We ran HSE06 on the (100) facet of rocksalt NdN (top layer NdN, then NdN, from the bulk band edges) (remark: 4f levels left out) and found that its surface ionization energy is 3.5 eV.
We ran r2SCAN on the (111) facet of ZrPtSn in F-43m (top layer Zr, then Pt, from the bulk band edges) and found that its surface ionization energy is 3.5 eV.
We ran r2SCAN+rVV10 on the (116) surface of Sr2Ca2As2O in I4/mmm (ending in half a plane of Sr2O over As, from the bulk band edges) and found that its surface ionization energy is 3.7 eV.
We ran r2SCAN+rVV10 on the (0001) facet of Sn2Sb in R-3m and found that its surface ionization energy is 5.0 eV.
We ran r2SCAN+rVV10 on the (100) surface of BaUS3 in Pnma (ending in 2 S over Ba, from the bulk band edges) and found that its surface ionization energy is 5.2 eV.
We ran HSE06 on the (121) facet of LaCrO3 in Pnma (top layer 4 O, then O, from the bulk band edges) and found that its surface ionization energy is 6.3 eV.
When the (10-11) facet of Tl2Pb(SeO4)2 in R-3m (top layer half a plane of Pb, then Tl, from the bulk band edges) is calculated with HSE06, the surface ionization energy is 6.8 eV.
We ran r2SCAN+rVV10 on the (011) facet of B2F4 in P2_1/c and found that its surface ionization energy is 8.8 eV.
When the (100) facet of HfSe2S in P2_1/m (top layer Se, then S, from the bulk band edges) is calculated with r2SCAN+rVV10, the surface ionization energy is 5.4 eV.
When the (010) facet of SrLaAuSTe2 in Cmcm (14.4 Å film) is calculated with PBEsol, the surface ionization energy is 3.5 eV.
We ran HSE06 on the (010) surface of InGaPAs in Pmm2 (14.2 Å film) and found that its surface ionization energy is 5.3 eV.
When the (010) surface of CaSiN2 in Cmce is calculated with r2SCAN, the surface ionization energy is 2.2 eV.
We ran HSE06 on the (001) surface of Cs2Li3I5 in C2/m (ending in half a plane of Li over I, from the bulk band edges) and found that its surface ionization energy is 6.8 eV.
When the (010) facet of C14H28Cu2O20 in P-1 (top layer H (out of HO), then H, H (out of H2O), HO (out of H2O), O (out of HO) and H, from the bulk band edges) is calculated with HSE06, the surface ionization energy is 6.0 eV.
We ran r2SCAN+U on the (0001) surface of BaFe4O7 in P63/m (ending in BaO over Fe, from the bulk band edges) and found that its surface ionization energy is 3.6 eV.
When the (11-20) facet of HgMgTe2 in R3m (9.2 Å film) is calculated with revTPSS, the surface ionization energy is 5.4 eV.
We ran r2SCAN on the (011) facet of Nb2Te3O11 in P2_12_12 (top layer O (out of TeO2), then O, O, Te, O, TeO (out of TeO2) and O, from the bulk band edges) and found that its surface ionization energy is 7.4 eV.
We ran r2SCAN on the (100) facet of La4O4Se3 in Amm2 (top layer half a plane of LaOSe, then LaO, from the bulk band edges) and found that its surface ionization energy is 4.7 eV.
When the (001) facet of CaZnFe(AsO4)2(O2) in P-1 (top layer half a plane of CaO2, then As, from the bulk band edges) is calculated with HSE06, the surface ionization energy is 7.3 eV.
When the (001) facet of monoclinic CsSnCl3 (7.7 Å film) is calculated with LDA, the surface ionization energy is 6.1 eV. In experiments on CsSnCl3 (Pm-3m), the surface ionisation energy is 6.44 eV (film, UPS aligned with DFT DOS).
We ran PBEsol on the (11-20) facet of CsRbZn2P2 in P-3m1 (10.2 Å film) and found that its surface ionization energy is 3.4 eV.
When the (0001) surface of Ag6VF12 in R-3 (ending in 3 F over 3 F and 3 Ag, from the bulk band edges) is calculated with r2SCAN, the surface ionization energy is 6.4 eV.
When the (01-12) facet of Ca2Hf7O16 in R-3 (top layer O, then O, O, Hf and Ca, from the bulk band edges) is calculated with HSE06, the surface ionization energy is 7.9 eV.
When the (10-11) facet of huntite-type LaFe3(BO3)4 (top layer O, then O and B, from the bulk band edges) is calculated with r2SCAN+U, the surface ionization energy is 6.7 eV.